Compound & Space group & Case & Theory & Remark & Result & lab value \\
\hline
CsRbGeO3 & C2/m & - & r2SCAN & - & average Cs Bader charge 0.86 e; average Rb Bader charge 0.86 e; average Ge Bader charge 2.31 e; average O Bader charge -1.34 e & - \\
CuV₂Te₂O₁₀ & #2 & - & r2SCAN & - & hole effective mass at 16° from [101̄] 7.8 m₀; hole effective mass at 9° from [11̄0] 18 m₀; hole effective mass at 9° from [111] 25 m₀ & - \\
ScZr₅Rh₆ & #65 & - & r2SCAN & - & width of the hyperbolic region 0.00 eV; absorptive part ε_2 of the interband dielectric function averaged from 800 to 2500 nm 22 & - \\
cubic calcium zirconium oxide & - & - & optB86b-vdW & - & calculated energy gap 3.35 eV & - \\
Ti₅Fe₄Ir & #123 & - & r2SCAN & metallic, and in good metals electrons carry most of the heat & B/G 1.21; longitudinal speed of sound 4.85 km/s; v_t 3.04 km/s; Debye velocity 3.35 km/s; θ_D 417 K; κ_min 1.1 W m⁻¹ K⁻¹ & - \\
Sc₂Ir₂Zn & #71 & - & r2SCAN & - & calculated band gap with SOC 0.00 eV & - \\
Zn₃Mn₂Ta₆O₂₀ & #1 & - & r2SCAN+U & - & calculated band gap with SOC 2.09 eV & - \\
BaRh₃Si₆ & #63 & - & r2SCAN & - & V/N 17.5 A^3/atom & - \\
baddeleyite-type hafnia & - & - & PBE0 & - & calculated smallest direct gap 6.55 eV; calculated band gap with SOC 6.48 eV; crystallographic density D_x 10.08 g/cm3; decomposition energy (negative if stable) -380 meV atom⁻¹ & smallest direct gap = 5.61 eV (monoclinic, powder, 300 K, diffuse reflectance), band gap = 5.8 eV (monoclinic), density = 10.108 g/cm³ (monoclinic, baddeleyite type, 298 K, X-ray density) \\
ordered Mg₀.₁₂₅Cd₀.₈₇₅Te & #216 & - & r2SCAN+rVV10 & - & specific heat capacity at 300 K 0.212 J g⁻¹ K⁻¹ & - \\
Hf₃SnH & #221 & - & PBEsol & - & ΔH_f -0.39 eV atom⁻¹ & - \\
In7Se10 & R32 & - & r2SCAN+rVV10 & - & energy spacing of the two uppermost valence bands 0.05 eV & - \\
LiZnPSe4 & I-4 & at 600 K & r2SCAN+rVV10 & - & κ_L 1.2 W m⁻¹ K⁻¹; lattice thermal conductivity κ_pure of isotopically pure material 1.2 W m⁻¹ K⁻¹; lattice thermal conductivity of a polycrystal with 100 nm grains 0.96 W m⁻¹ K⁻¹; phononic thermal diffusivity 0.73 mm²/s; constant-volume heat capacity 1.66 MJ/(m³ K); heat-capacity-weighted phonon–phonon linewidth in per cent of frequency 6.6 & - \\
CeHfV₂O₆ & #1 & - & r2SCAN+U & - & average volume of cerium atoms by Bader partitioning 17.4 Å³; average volume of hafnium atoms by Bader partitioning 10.5 Å³; average volume of vanadium atoms by Bader partitioning 8.9 Å³; average volume of oxygen atoms by Bader partitioning 12.8 Å³ & - \\
V₄W & #166 & - & PET-OMat-S (machine-learned potential) & without LO-TO splitting & top zone-centre optical mode 242 cm^-1 & - \\
CoFe₇B₄ & #38 & - & r2SCAN & - & DOS near E_F (about ±0.4 eV) 0.499 states/eV per atom; spin polarization near the Fermi level -41.52 %; highest spin magnetic moment among all atomic sites 2.483 μ_B & - \\
NiInCr₄S₈ & #216 & - & r2SCAN & - & Ni 3d electron count per atom (filled states) 8.7; occupied Ni 3d band center relative to the valence band maximum -1.47 eV; In 5s electron count per atom (filled states) 0.9; occupied In 5s band center relative to the valence band maximum -7.71 eV; In 5p electron count per atom (filled states) 1.5; Cr 3d electron count per atom (filled states) 4.7 & - \\
Cs₃Y₃PuO₈ & #166 & - & r2SCAN shifted to the HSE06 gap & - & n(0) 1.81; ε_∞ 3.29; index of refraction at 589 nm 1.84; Δn (long-wavelength limit) 0.091; Δn(589 nm) 0.101; Abbe number 40 & - \\
VPd9Sb2 & P4/mmm & 121Sb Mössbauer spectrum & r2SCAN & - & Sb IS vs. InSb 0.60 mm/s; electric quadrupole interaction parameter eQV_zz for antimony -0.64 mm/s; zz component of the Sb electric-field-gradient tensor in its principal axis system 1.47 ×10²¹ V/m²; EFG asymmetry (Sb) 0.00 & - \\
NaAcN₂H₂ & #8 & - & r2SCAN+U, at the ground state's structure & - & estimated energy of the trivalent cerium 5d state below the bottom of the conduction band -0.20 eV & - \\
RhPdZn₆ & #69 & - & r2SCAN & - & imaginary part of the dielectric constant due to interband transitions at 0.5 eV 124; imaginary part of the dielectric constant due to interband transitions at 0.75 eV 47; imaginary part of the dielectric constant due to interband transitions at 1 eV 42; imaginary part of the dielectric constant due to interband transitions at 1.25 eV 32; imaginary part of the dielectric constant due to interband transitions at 1.5 eV 21; imaginary part of the dielectric constant due to interband transitions at 2 eV 13 & - \\
paramontroseite vanadium dioxide & - & - & HSE06 & - & V/N 10.7 A^3/atom & volume = 11.21 Å³/atom (diffraction) \\
monoclinic zirconium dioxide & - & Taᵢ diffusion, q = +5 & RPA+ on HSE06's orbitals & The lowest form's or the saddle's largest moves, in the smaller cell and then in HSE06, add up to over 0.8 Å, so HSE06's value is less sure; In earlier runs, with structures that HSE06 relaxed itself, its barrier was 2.10 eV, so r2SCAN's may not suit this or the later methods; this method missed its lab check & diffusion barrier along [1 0 1] 2.23 eV & - \\
Zn4AlGaO7 & P63/mmc & -3% biaxial strain in the (0001) plane & r2SCAN & - & V/N 10.6 A^3/atom & - \\